Computed values

r2SCAN+rVV10 run on tetragonal Ag₂GaInS₄ in I4̄, tetragonal finished: density = 4.83 g/cm³, energy above competing phases = 0 meV/atom, cohesive energy = 3.63 eV/atom
r²SCAN run on rhombohedral COSc₂ in R3̄m, rhombohedral finished: density = 4.09 g/cm³, energy above competing phases = 20 meV/atom, cohesive energy = 6.75 eV/atom, states at Fermi level = 0.02 per eV per atom
r²SCAN run on YLuGe2 in Pmma, 1 + 1 superlattice finished: density = 7.768 g/cm³, mean distance to the nearest neighbour = 2.798 Å, lattice constant a = 3.912 Å, lattice constant b = 4.219 Å, lattice constant c = 10.60 Å, mean distance from Y to its 7 nearest neighbours = 3.003 Å
r²SCAN run on hexagonal HgLaPt₄ in P6₃mc, hexagonal finished: density = 16.26 g/cm³, energy above competing phases = 119 meV/atom, cohesive energy = 5.26 eV/atom, states at Fermi level = 0.82 per eV per atom
r²SCAN run on monoclinic Al₉Fe₂ in P2₁/c, monoclinic finished: density = 3.57 g/cm³
r2SCAN+rVV10 run on CuAg7 in P4/mmm finished: density = 10.44 g/cm³, energy above competing phases = 34 meV/atom, cohesive energy = 3.25 eV/atom, states at Fermi level = 0.26 per eV per atom
GGA-PBEsol run on NiCN2 in P63/mmc finished: density = 4.554 g/cm³, mean distance to the nearest neighbour = 1.439 Å, lattice constant a = 3.016 Å, lattice constant c = 9.136 Å, mean distance from the Ni site to its 6 nearest neighbours = 2.029 Å [measured: a = 3.153 Å (single crystal, 293 K, single-crystal X-ray diffraction)]
r²SCAN run on amorphous Fe67B19Nb7Ti7 (remark: a learned potential made the glass) finished: density = 7.238 g/cm³, formation energy = -0.007 eV/atom
r2SCAN+rVV10 run on amorphous Si-Zn-O (cation ratio Si:Zn = 66:34) (remark: a learned potential made the glass) finished: density = 2.99 g/cm³
r²SCAN run on triclinic Pt₃SiY₂ in P1̄, triclinic finished: density = 11.37 g/cm³, energy above competing phases = 46 meV/atom, cohesive energy = 6.25 eV/atom, states at Fermi level = 0.42 per eV per atom
r2SCAN+rVV10 run on CsSmSiS4 in P212121 finished: density = 3.87 g/cm³, energy above competing phases = -53 meV/atom [measured: CsSmSiS4 (orthorhombic): density 3.814 g/cm³ (single crystal, X-ray density)]
r²SCAN run on tetragonal Fe₄LaSi₄ in I4/m, tetragonal finished: density = 5.84 g/cm³
r2SCAN+rVV10 run on Ta7BiP in C2/m finished: density = 14.79 g/cm³, energy above competing phases = 36 meV/atom, cohesive energy = 7.43 eV/atom, states at Fermi level = 0.68 per eV per atom
GGA-PBEsol run on orthorhombic Cr₂P (dichromium phosphide) in Pnma, orthorhombic finished: density = 6.53 g/cm³, energy above competing phases = 44 meV/atom, states at Fermi level = 0.88 per eV per atom
r²SCAN run on rhombohedral Al₄C₄Mg₃Se in R3̄m, rhombohedral finished: density = 3.37 g/cm³, energy above competing phases = 63 meV/atom, cohesive energy = 4.71 eV/atom
r²SCAN run on trigonal IMo₂ in P3̄m1, trigonal finished: density = 9.21 g/cm³, energy above competing phases = 1562 meV/atom, cohesive energy = 2.85 eV/atom, states at Fermi level = 0.86 per eV per atom
r2SCAN+rVV10 run on monoclinic Bi₃₀In₃₂OSn₂ in Pm, monoclinic finished: density = 8.66 g/cm³, energy above competing phases = 40 meV/atom, cohesive energy = 2.67 eV/atom, states at Fermi level = 0.30 per eV per atom
r²SCAN run on hexagonal Al₃Cu₂RhZr₃ in P6̄2m, hexagonal finished: density = 6.425 g/cm³, mean distance to the nearest neighbour = 2.603 Å, lattice constant a = 6.557 Å, lattice constant c = 4.058 Å, mean distance from the Rh site to its 9 nearest neighbours = 2.641 Å
r²SCAN run on orthorhombic B₄NiSm in Cmmm, orthorhombic finished: density = 6.71 g/cm³, energy above competing phases = 43 meV/atom, states at Fermi level = 0.37 per eV per atom
r²SCAN run on rhombohedral LiSbF₆ (lithium hexafluoroantimonate(V)) in R3̄, rhombohedral finished: density = 3.94 g/cm³, energy above competing phases = -151 meV/atom, cohesive energy = 3.88 eV/atom
GGA-PBEsol run on rhombohedral CHfSeZr in R3m, rhombohedral finished: density = 9.547 g/cm³, mean distance to the nearest neighbour = 2.405 Å, lattice constant a = 3.402 Å, lattice constant c = 18.78 Å, mean distance from the Se site to its 6 nearest neighbours = 2.745 Å
r²SCAN run on tetragonal Co₂MoTi₃ in P4/mmm, tetragonal finished: density = 7.00 g/cm³
r2SCAN+rVV10 run on orthorhombic GeInPt₂ in Pmmn, orthorhombic finished: density = 13.10 g/cm³, cohesive energy = 5.30 eV/atom, states at Fermi level = 0.331 per eV per atom
r²SCAN run on tetragonal CoCsK₂O₂ in I4/mmm, tetragonal finished: density = 3.72 g/cm³
r²SCAN run on cubic Ni₃RhSi₈ in Pm3̄m, cubic finished: density = 5.189 g/cm³, mean distance to the nearest neighbour = 2.345 Å, lattice constant a = 5.442 Å, mean distance from Ni to its 8 nearest neighbours = 2.339 Å, mean distance from Rh to its 8 nearest neighbours = 2.410 Å
r2SCAN+rVV10 run on AgSbTe in P21/m finished: density = 6.75 g/cm³, cohesive energy = 2.83 eV/atom, states at Fermi level = 0.106 per eV per atom
a learned potential run on amorphous Si-Ta-Mg-O (cation ratio Si:Ta:Mg = 69:25:6) finished: density = 3.514 g/cm³, number density = 65.498 atoms/nm³, mean coordination of the cations = 4.333
r²SCAN run on hexagonal InN₂SnZr₄ in P6̄m2, hexagonal finished: density = 7.485 g/cm³, mean distance to the nearest neighbour = 2.479 Å, lattice constant a = 3.293 Å, lattice constant c = 14.80 Å, mean distance from the Sn site to its 6 nearest neighbours = 3.064 Å
r²SCAN run on Nb7Mn4Pd2 in C2/m finished: density = 8.51 g/cm³, energy above competing phases = 82 meV/atom, cohesive energy = 5.18 eV/atom, states at Fermi level = 0.71 per eV per atom
r²SCAN run on Zr2Te in P63/mmc finished: density = 6.99 g/cm³, energy above competing phases = 122 meV/atom, cohesive energy = 5.17 eV/atom, states at Fermi level = 0.43 per eV per atom
r2SCAN+rVV10 run on amorphous Se-Ga-As (30 at.% Ga and 21 at.% As, balance Se) (remark: a learned potential made the glass) finished: density = 4.735 g/cm³, Young's modulus = 35.176 GPa, mean coordination = 3.120, mean bond length = 2.453 Å, formation energy = -0.409 eV/atom
r2SCAN+rVV10 run on amorphous Si24Ag15Sb10Se51 (remark: a learned potential made the glass) finished: density = 4.840 g/cm³, Young's modulus = 30.6 GPa, mean coordination = 3.38, mean bond length = 2.527 Å, formation energy = -0.218 eV/atom